Simulation summary

compound, symmetry, system, experiment, functional, remark, result
CdGa6GeAs8, P-42m, (211) surface, -, r²SCAN, -, E_surf 0.78 J m-2
rhombohedral Pr2Cr3Co14, R-3m, -, -, r²SCAN, -, 5d-projected local density of states at the Fermi level per eV per praseodymium atom 0.47; 3d-projected local density of states at the Fermi level per eV per chromium atom 1.18; 3d-projected local density of states at the Fermi level per eV per cobalt atom 1.00
BaSi2-type BaGe2, -, -, -, r²SCAN, without LO-TO splitting, highest phonon wavenumber at q = 0 (without LO–TO splitting) 289 cm-1
monoclinic KICl2, P2_1/c, -, -, r2SCAN+rVV10, -, shortest I–Cl distance 2.56 angstrom; shortest K–Cl distance 3.10 angstrom
orthorhombic SrYAgTeSe2, Cmcm, -, -, r2SCAN+rVV10 shifted to the HSE06 gap, -, n∞ 2.63; ion-clamped dielectric constant 6.90; n at 589 nm 2.87; birefringence Δn at long wavelengths 0.039; birefringence at a wavelength of 589 nm 0.065; photon energy at which the direct absorption coefficient reaches 1 μm⁻¹ 2.69 eV
triclinic V9Te8, P1, -, -, r²SCAN, -, average Bader volume of V 12.8 Å³; average Bader volume of Te 34.8 Å³
cubic VCrMnGa, F-43m, -, -, HSE06, -, computed bandgap 0.00 eV
FeRhPd2, P4mm, -, -, r²SCAN, "metallic, and in good metals electrons carry most of the heat", bulk modulus divided by modulus of rigidity 3.13; longitudinal sound velocity 4.96 km/s; S-wave velocity VS 2.35 km/s; average sound velocity 2.64 km/s; T_Debye 324 K; theoretical minimum κL 0.91 W m-1 K-1
tetragonal KPtGa6, P4/mmm, (001)-oriented surface, -, r²SCAN, -, E_surf 0.80 J m-2
monoclinic GeO2, C2/c, -, "GeO2 (P42/mnm): electronic permittivity = 4.1 (in the basal plane); GeO2 (quartz, P3121): refractive index = 1.735", r²SCAN, -, average electronic part of the relative permittivity 2.969; directionally averaged long-wavelength refractive index 1.723
cubic TiMnRuAl, F-43m, -, -, MS-B86bl, -, total magnetic moment per atom 0.50 μB per atom
amorphous Ge0.15Te0.85, -, -, -, r2SCAN+rVV10, a learned potential made the glass; this method failed its lab check; its conductivities tend to be low, κAF at 600 K 0.131 W m-1 K-1